Calculated properties

Calculations on a vacancy on the oxygen sublattice in Nb2ZnBa3O9 (No. 164) (site 6i at 0.17 0.83 0.68) with r2SCAN with HSE06 band edges (remark: further charges may be stable) yield a charge-state transition level (+2/+1) referenced to the VBM of 3.63 eV, a charge-state transition level (+1/0) referenced to the VBM of 3.80 eV and a charge-state transition level (+1/0) under the CBM of 0.55 eV.
With r2SCAN, we obtain for Al16Ni9La2 (No. 71) a R(450 nm) of 51 %, a R(550 nm) of 50 %, a R(633 nm) of 51 % and a R(650 nm) of 51 %.
With RPA@r2SCAN, we obtain for Ni2Ta (No. 191) a ΔHf of -0.11 eV per atom.
Calculations on Zn2Cd3Se3TeS (No. 8) with PET-OMat-S (machine-learned potential) yield a Hill-averaged shear modulus GH of 18.98 GPa, an E_VRH of 50.06 GPa, a highest Γ-point phonon frequency of the simulation cell of 270.6 1/cm, an enthalpy of mixing ΔH_mix from the Cm end members Cd3Zn2Se3Te2 and Cd3Zn2Se3S2 of 11.76 meV per atom, a Hill-averaged Poisson ratio of 0.319 and a polycrystalline longitudinal elastic wave velocity vl of 3.702 km/s.
Calculations on Au2Mg3Ca (No. 26) with r2SCAN yield an imaginary part of the interband dielectric function at 0.5 eV of 87, an imaginary part of the interband dielectric function at 0.75 eV of 41, an imaginary part of the interband dielectric function at 1 eV of 35, an imaginary part of the interband dielectric function at 1.25 eV of 29, an imaginary part of the interband dielectric function at 1.5 eV of 19 and an imaginary part of the interband dielectric function at 2 eV of 14.
Calculations on Ni4Pt3 (Immm) with r2SCAN with spin–orbit coupling yield a total spin magnetisation (μ₀M_spin) of 0.61 T.
With r2SCAN+rVV10, we obtain for CdBiBa2O6 (No. 225) an ωp,a of 2.85 eV, a plasma frequency along the b axis of 2.85 eV, an unscreened plasma frequency along c of 2.85 eV and a largest principal plasma frequency of 2.85 eV.
Calculations on Co3Mg2O8 (No. 2) with r2SCAN+U and HSE06 yield an optical dielectric constant of 6.34, an ionic permittivity of 5.68, an index of refraction (n) of 2.52, a birefringence of 0.824, a sub-bandgap reflectance of 0.186 and an electronic polarizability of 19.2 Å³ per formula unit.
Calculations on Bi2NdO4I (No. 123) with r2SCAN yield an optical dielectric constant of 6.05, an ionic permittivity of 24.1, an index of refraction (n) of 2.46, a birefringence of 0.223, a sub-bandgap reflectance of 0.178 and an electronic polarizability of 23.1 Å³ per formula unit.
Calculations on CoNa2Se2 (No. 72) with r2SCAN yield a vibrational free energy F_vib at T = 50 K of 25 meV per atom, a vibrational free energy F_vib at T = 100 K of 20 meV per atom, a vibrational free energy F_vib at T = 200 K of -4 meV per atom, a vibrational free energy F_vib at T = 298 K of -38 meV per atom, a vibrational free energy F_vib at T = 600 K of -188 meV per atom and a vibrational free energy F_vib at T = 1000 K of -447 meV per atom.
Calculations on Cu3Ba2P4 (No. 72) with r2SCAN with spin–orbit coupling (remark: The undoped crystal's own electrons and holes change the coefficient by 10 μV/K or more up to 10²¹ per cm³ at 300 K, up to 10²¹ at 600 K and up to 10²¹ at 900 K, and the second set's often at heavier doping and lower temperature too. Those values, of which some even have their sign reversed, hang on the overlap, and on giving electrons and holes the same relaxation time. r2SCAN can close a real gap. HSE06 gives these bands no gap) yield a S_undoped(300 K) of 1 μV K⁻¹, a S_undoped(600 K) of 0 μV K⁻¹ and a S_undoped(900 K) of 1 μV K⁻¹.
Calculations on hole transport in cubic YOF (No. 216) with r2SCAN with spin–orbit coupling yield a thermopower at 900 K for a doping level of 1e+18 cm⁻³ of 991 μV K⁻¹, a thermopower at 900 K for a doping level of 1e+19 cm⁻³ of 792 μV K⁻¹, a thermopower at 900 K for a doping level of 1e+20 cm⁻³ of 594 μV K⁻¹ and a thermopower at 900 K for a doping level of 1e+21 cm⁻³ of 396 μV K⁻¹.
With r2SCAN, we obtain for sodalite-type Al6Cd4O12S a ΔHf of -2.56 eV per atom.
With r2SCAN, we obtain for CdZnCuMgSe4 (No. 82) (at 4 GPa) a lattice parameter along the a axis of 5.721 Å, a c lattice constant of 11.24 Å, a theoretical density of 5.253 g/cm³, a mean NN distance of 2.409 Å, a shortest Se nearest-neighbour distance of 2.353 Å and a maximum distance from Se to its first-shell neighbors of 2.590 Å.
With r2SCAN, we obtain for Ga2AgMg3 (No. 123) a single-crystal elastic constant C11 of 72.2 GPa, a single-crystal elastic constant C12 of 52.9 GPa, a single-crystal elastic constant C13 of 51.8 GPa, a single-crystal elastic constant C33 of 71.6 GPa, a single-crystal elastic constant C44 of 32.4 GPa and a single-crystal elastic constant C66 of 30.5 GPa.
With r2SCAN, we obtain for NpCs2F8 (No. 139) a nearest-neighbour Np–F distance of 2.12 Å and a nearest-neighbour Cs–F distance of 3.05 Å.
With r2SCAN, we obtain for In2PdRhLa (No. 129) a colour parameter L* of 79, a CIELAB red-green coordinate a* of -2, a CIE 1976 b* coordinate of 7 and a C* (CIELAB color) of 7.
Calculations on Rh3TiSc2 (No. 123) with r2SCAN yield an unscreened intraband plasma energy of 4.41 eV, a minimum unscreened plasma energy over polarizations of 3.76 eV, an energy of the lowest plasmon mode of 11.25 eV, a localized surface plasmon resonance quality factor −ε1/ε2 at 633 nm of 0.12, a solar-weighted absorptance of an optically thick sample of 44 % and a VLT (10 nm film) of 38 %.
Calculations on CrCoRb2S4 (No. 70) with r2SCAN+rVV10 yield a total magnetic moment per atom of 0.12 Bohr magnetons per atom.
With r2SCAN+D3(BJ), we obtain for γ′-GaSe (R-3m) (at 2 GPa) a volume per atom of 23.2 Å³/atom. Measurements on GaSe (P63/mmc) at ambient pressure find a volume of 24.13 Å³/atom (diffraction).
With r2SCAN with spin–orbit coupling, we obtain for DyTlTe2 (No. 166) (remark: The undoped crystal's own electrons and holes change the coefficient by 10 μV/K or more up to 10¹⁸ per cm³ at 900 K, and the second set's often at heavier doping and lower temperature too. Those values hang on the gap, and on giving electrons and holes the same relaxation time. r2SCAN usually makes a gap too narrow. In the DFT code and without spin-orbit coupling, HSE06 gives these bands a gap of 0.95 eV) a S_undoped(600 K) of 191 μV K⁻¹ and a S_undoped(900 K) of 115 μV K⁻¹.
Calculations on Co2LaGeSi (No. 107) with PET-OMat-S (machine-learned potential) yield a lowest zone-centre optic mode frequency (negative when imaginary) of 134.8 1/cm.
With r2SCAN+rVV10, we obtain for C14H10ClNO6 (P-1) a VB1–VB2 splitting of 0.00 eV.
Calculations on RuAgO4 (No. 88) with r2SCAN yield a B/G of 3.15, a longitudinal acoustic velocity of 3.73 km/s, a shear wave velocity of 1.76 km/s, an average acoustic velocity of 1.98 km/s, a Debye temperature of 252 K and a minimum phonon thermal conductivity of 0.73 W m⁻¹ K⁻¹.